r2SCAN gives tetragonal Ni2RhAu2Zn3Al (space group #107) a mean atomic volume of 13.5 Å³ per atom.

r²SCAN+D3(BJ)-ATM predicts that orthorhombic strontium stannate (space group #74) has a mean atomic volume of 13.2 Å³ per atom. In the lab, SrSnO3 (Pnma) shows a volume of 13.13 Å³/atom (diffraction).

PET-OMAD-S (machine-learned potential) predicts that cubic AlYCu2 (space group #225) has a mean atomic volume of 16.2 Å³ per atom.

PBEsol+D3(BJ) predicts that monoclinic B5P2AsBi2 (space group #5) (at 10 gigapascals) has a mean atomic volume of 13.6 Å³ per atom.

r2SCAN predicts that tetragonal CaMnPdAs2 (space group #119) has a mean atomic volume of 19.3 Å³ per atom.

MS0 gives SrNi2Si2 (space group I4/mmm) (-2.4% biaxial strain in the (001) plane) a mean atomic volume of 16.3 Å³ per atom.

SCAN gives Zr2InC MAX phase (space group P63/mmc) a mean atomic volume of 18.3 Å³ per atom.

HSE06 gives tetragonal Sb2Ga2O4SeS (space group #107) a mean atomic volume of 15.9 Å³ per atom.

HSE06 gives rhombohedral Ga5N4P (space group #160) a mean atomic volume of 12.9 Å³ per atom.

r²SCAN+rVV10 gives triclinic HoGaBr6 (space group #2) a mean atomic volume of 33.2 Å³ per atom.

EAM (force field) gives L10 FeNi (space group P4/mmm) (-2.4% uniaxial strain along [001]) a mean atomic volume of 10.3 Å³ per atom. In experiments on unstrained FeNi (P4/mmm), the volume is 11.49 Å³/atom (diffraction).

MACE-MPA-0 (machine-learned potential) gives cubic MnCo (space group #221) (biaxially strained by +3.6% in the (110) plane) a mean atomic volume of 12.5 Å³ per atom.

r2SCAN gives monoclinic Ni19Si12 (space group #5) a mean atomic volume of 11.4 Å³ per atom.

r2SCAN predicts that tetragonal AlB2N3 (space group #119) (biaxially strained by +0.5% in the (001) plane) has a mean atomic volume of 7.3 Å³ per atom.

HSE06 gives La8(CN2)3N6 (space group P-31m) a mean atomic volume of 18.3 Å³ per atom.

rev-vdW-DF2 gives cubic germanium monoselenide (space group #216) a mean atomic volume of 31.3 Å³ per atom. When GeSe (Pnma) is measured, the volume is 22.57 Å³/atom (diffraction).

r2SCAN gives monoclinic ordered Mg0.5Zn0.5O (space group #12) (at 16 gigapascals) a mean atomic volume of 8.8 Å³ per atom.

r2SCAN gives monoclinic NaCaZnScSi4O12 (space group #5) a mean atomic volume of 11.2 Å³ per atom.

r2SCAN gives Sr2CuAuAl4 (space group Amm2) a mean atomic volume of 22.4 Å³ per atom.

LDA gives cubic RhCoZnAl (space group #216) a mean atomic volume of 12.0 Å³ per atom.

r2SCAN gives SrLa2B18 (space group P4/mmm) a mean atomic volume of 10.3 Å³ per atom.

r2SCAN predicts that triclinic Ag2HgGeSe2S2 (space group #1) (without spin polarization) has a mean atomic volume of 24.5 Å³ per atom.

r²SCAN+U gives monoclinic Cu5V2O10 (space group #14) a mean atomic volume of 11.6 Å³ per atom. Measurements on it find a volume of 11.50 Å³/atom (diffraction).

r2SCAN predicts that tetragonal Ca2La2NiTi2N6 (space group #139) has a mean atomic volume of 14.8 Å³ per atom.

vdW-DF3-opt1 gives rhombohedral In2NAs (space group #160) a mean atomic volume of 21.5 Å³ per atom.

r2SCAN predicts that Heusler Mn2VGa has a mean atomic volume of 13.8 Å³ per atom. Experiment gives it a volume of 14.15 Å³/atom (diffraction).

LDA gives Nb (space group Fd-3m) a mean atomic volume of 17.8 Å³ per atom. In the lab, Nb (Im-3m) shows a volume of 18.56 Å³/atom (diffraction).

r2SCAN predicts that orthorhombic Cd4SnTe5 (space group #44) has a mean atomic volume of 37.2 Å³ per atom.

PBEsol gives orthorhombic Al2STe2 (space group #44) a mean atomic volume of 28.5 Å³ per atom.

r2SCAN predicts that monoclinic InAs3O9 (space group #9) has a mean atomic volume of 14.7 Å³ per atom.

HSE06+D3(BJ) gives triclinic C13H16Ru (space group #2) (at 2 gigapascals) a mean atomic volume of 7.5 Å³ per atom. In experiments on C13H16Ru (P-1) at ambient pressure, the volume is 8.54 Å³/atom (100 K, diffraction).

r2SCAN gives monoclinic Ca6STeSe4 (space group #12) a mean atomic volume of 26.8 Å³ per atom.